Simulation summary

Q: What does rVV10 give for chromium monoboride (Cmcm)?
A: The spin moment of Cr is 0.00 μB.

Task: estimate the HSE result for the copper mercury aluminum telluride CuHg2AlTe4 (P222_1).
Answer: calculated least direct gap 0.83 eV, density 6.64 g/cm³ and energy above competing phases 16 meV/atom

Task: estimate the r²SCAN and HSE06 result for YbBi2O4Cl (P4/mmm).
Answer: electronic permittivity 4.88, ionic permittivity 16.8, refractive index 2.21, birefringence 0.131, reflectance below the gap 0.142 and electronic polarisability 17.7 Å³ per formula unit

Q: What does r²SCAN+rVV10 give for CsGaSnTe3 (Cmcm)?
A: The sunlight absorbed by an opaque piece is 68 %, the daylight through a 10 nm film is 49 %, the width of hyperbolic range is 0.00 eV and the mean interband ε2 from 800 to 2500 nm is 3.4.

Q: What does r²SCAN give for lithium metaarsenate (C2/c) (T = 300 K)?
A: The cubic forces at classical thermal displacements percent of harmonic is 16, the four phonon percent of heat carrying phonons scattering is 22 and the tunnelling percent of conductivity is 28.

Task: estimate the r²SCAN result for Rb3Ta3O6(BO3)2 (P-62m).
Answer: electrons per atom (filled shells, Rb 4p) 6.0, band centre from the valence band top (filled shells, Rb 4p) -8.44 eV, electrons per atom (filled shells, Ta 5d) 2.4, band centre from the valence band top (filled shells, Ta 5d) -3.65 eV, electrons per atom (filled shells, B 2p) 1.1 and band centre from the valence band top (filled shells, B 2p) -4.42 eV

Task: estimate the r²SCAN result for the yttrium tungsten nitride YWN3 (Ama2).
Answer: elastic constant (C11) 325 GPa, elastic constant (C12) 113 GPa, elastic constant (C13) 86.5 GPa, elastic constant (C22) 203 GPa, elastic constant (C23) 72.0 GPa and elastic constant (C33) 182 GPa

Q: What does r²SCAN give for Ca2Mg5As3N2 (I4/mmm)?
A: The states at the Fermi level per eV per atom of its element (Ca 3d) is 0.12, the states at the Fermi level per eV per atom of its element (As 4s) is 0.002, the states at the Fermi level per eV per atom of its element (As 4p) is 0.87 and the states at the Fermi level per eV per atom of its element (N 2p) is 0.47.

Task: estimate the r²SCAN result for MgRu5 intermetallic (Pm).
Answer: formation energy 0.03 eV/atom

Q: What does GGA-PBEsol give for In2SnTe2S3 (P1)?
A: The shear modulus (Hill average) is 6.91 GPa, the Young's modulus (Hill average) is 17.78 GPa, the highest zone-centre vibration of the computed cell is 355.0 cm⁻¹, the Poisson's ratio (Hill average) is 0.287, the longitudinal speed of sound in a polycrystal is 2.326 km/s and the transverse speed of sound in a polycrystal is 1.270 km/s.

Task: estimate the r²SCAN result for sodium at an interstitial site (Na(i)) in melt-quenched amorphous hafnium-oxygen (33.3 at.% Hf and 66.7 at.% O) (avg. over sites) (remark: the same calculation in HSE06 failed its lab check; a learned potential made the glass).
Answer: transition level above valence band (+1/0) 3.95 eV

Task: estimate the optB88-vdW result for L12 NbRh3.
Answer: isotropic shear modulus 146 GPa, isotropic Young's modulus 367 GPa, isotropic Poisson's ratio 0.260, elastic constant C11 401 GPa, elastic constant C12 182 GPa and elastic constant C13 182 GPa

Task: estimate the r²SCAN+U result for the barium cobalt protactinium oxide Ba2Co2PaO6 (R-3m) (remark: has imaginary modes; without LO-TO splitting).
Answer: highest zone-center phonon frequency 751 cm-1

Task: estimate the r²SCAN result for the calcium zirconium oxide Ca2Zr7O16 (R-3).
Answer: percent change of axes for 1 percent of volume (a) 0.33 and percent change of axes for 1 percent of volume (c) 0.33

Q: What does GAM give for a lead substitutional on silver (Pb(Ag)) (site 1 of 5) in Au3Ag12Cu intermetallic (P4/mmm) (1/24 substitution)?
A: The density of states within about 0.4 eV of the Fermi level is 0.314 states/eV per atom.

In experiments on CsPrMo2O8 (Pccm), the volume is 16.91 Å³/atom (diffraction).
Q: What does r²SCAN give for the cesium praseodymium molybdenum oxide CsPrMo2O8 (Pccm)?
A: The volume is 17.2 Å³/atom.

Task: estimate the r²SCAN result for LaYPt4 intermetallic (F-43m).
Answer: absorption of a small sphere in water (400 to 700 nm) 13 μm²/μm³ and absorption of a small sphere in water (700 to 1350 nm) 4.6 μm²/μm³

Task: estimate the r²SCAN+U result for SnV2(PO4)3 (C2).
Answer: electrons per atom (filled shells, P 3p) 1.0, band centre from the valence band top (filled shells, P 3p) -6.69 eV, electrons per atom (filled shells, O 2p) 5.0 and band centre from the valence band top (filled shells, O 2p) -4.51 eV

Task: estimate the r²SCAN result for Ti4AuGeC2 (P-6m2).
Answer: states at the Fermi level per eV per atom of its element (Ti 3d) 0.90, states at the Fermi level per eV per atom of its element (Au 5d) 0.082, states at the Fermi level per eV per atom of its element (Ge 4s) 0.013, states at the Fermi level per eV per atom of its element (Ge 4p) 0.15 and states at the Fermi level per eV per atom of its element (C 2p) 0.081

Task: estimate the r²SCAN result for the scandium nickel hydride ScNiH6 (R-3m).
Answer: bulk modulus 87 GPa

When NbSi2 (P6222) is measured, the bulk modulus is 191.5 GPa (single crystal, resonant ultrasound spectroscopy).
Q: What does GGA-PBEsol give for hexagonal niobium disilicide?
A: The bulk modulus is 188 GPa.

Q: What does r²SCAN+rVV10 give for the silver neptunium chloride Ag3NpCl8 (R-3m)?
A: The electrons per atom (filled shells, Ag 4d) is 9.8, the band centre from the Fermi level (filled shells, Ag 4d) is -2.40 eV, the electrons per atom (filled shells, Np 6d) is 2.1, the electrons per atom (filled shells, Np 5f) is 3.8, the band centre from the Fermi level (filled shells, Np 5f) is -1.14 eV and the electrons per atom (filled shells, Cl 3p) is 5.4.

Task: estimate the HSE result for Ar migration by the interstitial mechanism in InP (F-43m) (zinc-blende, charge 0).
Answer: migration barrier (in all three dimensions) 1.03 eV

Q: What does HSE give for the (0001) surface plane of platinum telluride Pt3Te8 (R-3) (10.8 Å thick layer) (remark: doubtful: it includes the strain energy of another functional's geometry)?
A: The surface energy is 0.33 J/m2.